First-principles data

compound; space group; case; measured; functional; atomic volume [A^3/atom]
Ga4NP3; Pmm2, No. 25; -; -; DFT (LDA); 17.3
SrSbO2I; Cmcm, No. 63; -; -; DFT-r2SCAN; 22.4
Ca3MgAl8; R3m, No. 160; -; -; DFT-r2SCAN; 20.5
RhAg4; I4/m, No. 87; +1.2% uniaxial deformation along [001]; -; DFT-r2SCAN; 16.5
Na2NiOsO6; P21/c, No. 14; -; -; r²SCAN+U; 10.8
BaW6O18; P6mm, No. 183; -; -; r²SCAN+U; 14.4
B2 RhHf; -; -; volume = 16.80 Å³/atom (diffraction); DFT (LDA); 16.4
HfZr4Ag; P4/mmm, No. 123; -; -; DFT-PBEsol; 21.1
Te2Se; P21/c, No. 14; -; -; DFT-r2SCAN; 34.8
Au4AgIn; C2/m; -; -; OFR2; 17.7
Mn2NiSi; I-4m2, No. 119; -; -; DFT-r2SCAN; 12.1
PbSe; I4/mmm, No. 139; -; PbSe (Fm-3m): volume = 28.67 Å³/atom (298 K, diffraction); DFT (LDA); 27.1
Na2Tc3O7; P-1, No. 2; -; -; DFT-r2SCAN; 12.3
Cu2Cd4ZnInS8; P-42m; -; -; DFT-r2SCAN; 22.5
Na2TiP2; Ibam, No. 72; -; -; optB86b-vdW; 23.5
Rb2CuCl3; I4/mmm; -; -; DFT-r2SCAN; 30.1
LiBaSbSe3; Pbam, No. 55; -; volume = 29.05 Å³/atom (293 K, diffraction); r²SCAN+rVV10; 29.3
ScAu6Zn; P4/mmm, No. 123; -; -; SevenNet-l3i5 (machine-learned potential); 18.0
Bi2SO6; C2/c, No. 15; -; -; r²SCAN+D3(BJ); 12.9
Ba2CoAgN2; Pmmm, No. 47; -; -; DFT-PBEsol; 19.6
La2MgRh3Sn4; P-4m2, No. 115; -; -; DFT-r2SCAN; 22.8
Ag2As3Se6; C2/m, No. 12; -; -; DFT-r2SCAN; 22.5
B2ClBr5; Pm, No. 6; under 2 GPa pressure; -; vdW-DF; 28.1
Hg4Zn3Se2Te5; R3m, No. 160; -; -; Stillinger-Weber (force field); 29.6